r²SCAN run on monoclinic CdBH5 (C2/c) finished: calculated band gap Eg = 2.76 eV
r2SCAN+U run on rhombohedral Bi2ZnFeO6 (R3) finished: B/G = 2.52, compressional wave velocity = 4.66 km s⁻¹, shear wave velocity = 2.37 km s⁻¹, average sound velocity = 2.66 km s⁻¹, Debye characteristic temperature = 339 K, theoretical minimum κL = 0.96 W m⁻¹ K⁻¹
r²SCAN run on tetragonal BaZn2InSn (P4/nmm) finished: orbital-resolved DOS at EF for Ba 5d (eV⁻¹ per Ba atom) = 0.37, orbital-resolved DOS at EF for Zn 3d (eV⁻¹ per Zn atom) = 0.011, orbital-resolved DOS at EF for In 5s (eV⁻¹ per In atom) = 0.057, orbital-resolved DOS at EF for In 5p (eV⁻¹ per In atom) = 0.47, orbital-resolved DOS at EF for Sn 5s (eV⁻¹ per Sn atom) = 0.017, orbital-resolved DOS at EF for Sn 5p (eV⁻¹ per Sn atom) = 0.50
r²SCAN run on orthorhombic CuGaSeS (I212121) finished: C44 = 49.0 GPa, C55 = 47.1 GPa, C66 = 49.9 GPa
r2SCAN's bands fitted to HSE06's (with spin-orbit coupling) run on tetragonal AgIn3P2Te2 (P-4m2) finished: band-gap energy of the bands employed, from HSE06 with spin-orbit coupling (SOC) = 0.60 eV
rev-vdW-DF2 run on tetragonal ZnLaRu2Ge2 (P4mm) finished: average volume per atom = 19.4 A^3/atom
r²SCAN run on tetragonal La2Pd4Pt2P (I4/mmm) finished: minimum platinum–phosphorus bond distance d_min = 2.36 Å, minimum palladium–phosphorus bond distance d_min = 2.37 Å, minimum lanthanum–platinum bond distance d_min = 3.08 Å
HSE06 + spin-orbit coupling run on orthorhombic Ag2CdSnTe2Se2 (Fmm2), holes finished: thermopower S with 1e+18 carriers/cm³ at 600 K = 325 uV/K, thermopower S with 1e+19 carriers/cm³ at 600 K = 346 uV/K, thermopower S with 1e+20 carriers/cm³ at 600 K = 191 uV/K, thermopower S with 1e+21 carriers/cm³ at 600 K = 86 uV/K
r²SCAN run on orthorhombic Zr2Zn3Ga3 (112) surface (Pmmm) finished: specific surface energy = 1.62 J m-2
r²SCAN run on orthorhombic VMoCoPt (Pmmm) (remark: metallic, and in good metals electrons carry most of the heat) finished: B/G = 1.87, compressional wave velocity = 5.77 km s⁻¹, shear wave velocity = 3.22 km s⁻¹, average sound velocity = 3.59 km s⁻¹, Debye characteristic temperature = 449 K, theoretical minimum κL = 1.2 W m⁻¹ K⁻¹
r²SCAN run on Tl2Ag(CO3)2 (C2/m) finished: zz component of the Tl electric-field-gradient tensor in its principal axis system = -4.80 ×10²¹ V/m², Tl quadrupolar asymmetry parameter ηQ = 0.59, zz component of the Ag electric-field-gradient tensor in its principal axis system = 6.27 ×10²¹ V/m², Ag quadrupolar asymmetry parameter ηQ = 0.03, zz component of the C electric-field-gradient tensor in its principal axis system = 2.72 ×10²¹ V/m², C quadrupolar asymmetry parameter ηQ = 0.41
PBEsol run on monoclinic Na5HF4 (C2/m) finished: enthalpy of formation = -2.20 eV/atom
HSE06+BSE run on beta-potassium borohydride (100) surface, 4.6 Å thick layer finished: binding energy of the lowest zero-momentum exciton = 2.401 eV, photon energy of the first optically allowed exciton resonance = 4.200 eV
r²SCAN run on monoclinic Ag3Ge15O26 (Pm), wavelength: 555, thickness: 200 finished: b* component in CIE L*a*b* color space = 2, chroma C* = 7, integrated solar absorptance A_sol of an optically flat surface = 73 %, T_vis (daylight, 200 nm thick film) = 4 %, spectral bandwidth of optical hyperbolicity = 0.26 eV, difference in reflectivity between polarization directions at a wavelength of 555 nm = 12 points
r²SCAN run on monoclinic CoNi2Bi2S2 (C2/m) finished: density of states at the Fermi level = 0.29 per eV per atom
r2SCAN+rVV10 run on rhombohedral Rb4YNp3S8 (R-3m) finished: DOS effective mass md* of the conduction band = 0.66 m₀, CB effective density of states at 300 K = 1.4e+19 per cm³, E(next same-spin CB) − E(lowest CB) = 0.00 eV, separation between Ec↑ and Ec↓ = 0.36 eV, hole effective mass mp* = 1.5 m₀, density-of-states mass md* for holes = 2.0 m₀
r²SCAN run on Sc2Cu2Zn15 (R-3m) finished: orbital-resolved DOS at EF for Sc 3d (eV⁻¹ per Sc atom) = 1.29, orbital-resolved DOS at EF for Cu 3d (eV⁻¹ per Cu atom) = 0.081, orbital-resolved DOS at EF for Zn 3d (eV⁻¹ per Zn atom) = 0.009
PBEsol run on Mg7Se5Te2 (R3m), +2% uniaxial strain along [11-20] finished: calculated band gap Eg = 1.42 eV
r2SCAN+rVV10 run on orthorhombic Pb15TiO17 (Pmm2) finished: density ρ = 9.25 g cm⁻³, energy above the lowest-energy combination of other phases = 5 meV atom⁻¹, E_coh per atom = 4.49 eV/atom
r2SCAN+rVV10 run on hexagonal SrSb (P63/mmc) finished: hyperbolic bandwidth = 1.47 eV, mean interband ε″ (800–2500 nm) = 0.06
DD-r2SCANH+SOC run on monoclinic Si5Ge4Sn (C2), neutral Sn-on-Si antisite defect (Sn_Si) (next to 1 Ge, 2 Si and 1 Sn), cell size N_atoms = 40 finished: calculated largest gap near EF = 0.811 eV, calculated highest occupied to lowest unoccupied eigenvalue gap = 0.811 eV
PBEsol run on hexagonal cesium cobalt trichloride (CsCoCl3) (P63/mmc) finished: average volume per atom = 25.4 A^3/atom [experiment: volume = 27.09 Å³/atom (diffraction)]
r2SCAN+rVV10 with HSE06 band edges run on tetragonal AgGaSe2 (101) grown on cuprite Cu2O (110) finished: hole barrier from AgGaSe2 into Cu2O = -0.270 eV, electron barrier from Cu2O into AgGaSe2 = -0.833 eV
PBEsol run on monoclinic Ba2V3O9 (P21) finished: maximum spin magnetic moment on a single atom = 0.713 μ_B